First-principles data

- B6C (space group R-3m): r2SCAN+SOC (remark: The undoped crystal's own electrons and holes change the coefficient by 10 μV/K or more up to 10²¹ per cm³ at 300 K, up to 10²¹ at 600 K and up to 10²¹ at 900 K, and the second set's often at heavier doping and lower temperature too. Those values hang on the overlap, and on giving electrons and holes the same relaxation time. r2SCAN can close a real gap) undoped Seebeck coefficient (300 K) 47 μV/K, undoped Seebeck coefficient (600 K) 45 μV/K, undoped Seebeck coefficient (900 K) 36 μV/K
- TlGdP2S6 (space group P21): r2SCAN+rVV10 shifted to the HSE06 gap onset of direct absorption at 1 per μm 3.23 eV, calculated onset above band gap 0.59 eV, onset of direct absorption at 10 per μm 3.99 eV, direct absorption at 589 nm 0.00 per μm, efficiency of an ideal solar cell 0.5 μm thick by direct absorption 2.5 %
- Nb4As3(0 0 1) (space group Cmcm): r²SCAN surface energy 1.61 J/m2
- CmSCl (space group P21/c): r2SCAN+rVV10 shifted to the HSE06 gap refractive index at long wavelengths 2.21, electronic permittivity 4.89, refractive index at 589 nm 2.30, birefringence at long wavelengths 0.137, birefringence at 589 nm 0.167, Abbe number 19
- Pnma Nb2C(100) on Fm-3m ThN(100): r2SCAN+rVV10 work of separation 2.35 J/m², shortest distance across 2.21 Å, contact potential 1.16 eV
- BiSb3Te6 (space group C2/m): r2SCAN+rVV10 volume 33.5 Å³/atom
- In4AlP4Bi (space group Imm2): LDA calculated band gap 0.00 eV
- rock-salt strontium selenide: r²SCAN bulk modulus 45 GPa; vs experimental value: bulk modulus = 45 GPa (powder, high-pressure X-ray diffraction)
- Ba5Au2Ga2 (space group Cmce): r²SCAN field gradient Vzz (Ga) -6.94 ×10²¹ V/m², field gradient's asymmetry (Ga) 0.93, quadrupole coupling size (Ga) 28.7 MHz, highest NQR line (Ga) 16.3 MHz
- ordered GaAs0.25P0.75 (space group P-43m): r²SCAN mean static permittivity 11.8, mean polar phonon 46 meV, mean phonon 29 meV
- MgMnInO4 (space group P4122): r2SCAN+U calculated least direct gap 1.25 eV
- C8H12Li2N2O13(1 0 -1) (space group P21/m), outermost layer LiO2, subsurface H6O2, from the bulk band edges: r2SCAN+rVV10 surface ionization energy 7.27 eV
- Mg6RhCu5 (space group Cmmm): r²SCAN states at the Fermi level per eV per atom of its element (Rh 4d) 0.54, states at the Fermi level per eV per atom of its element (Cu 3d) 0.066
- Sr3Cu3Ga (space group C2/m): r²SCAN mean Bader basin volume (Sr) 23.1 Å³, mean Bader basin volume (Cu) 29.8 Å³, mean Bader basin volume (Ga) 25.8 Å³
- K3CrW2O9 (space group P-3m1): r2SCAN+U sizes of spin moments (with spin-orbit coupling, Cr) 2.37 μB
- Ca2CrRuO6 (space group P21/c): r2SCAN+U effective density of valence states at 300 K 5e+20 per cm³, distance to the next valence band of its spin 0.00 eV, distance to the valence top of the other spin 0.10 eV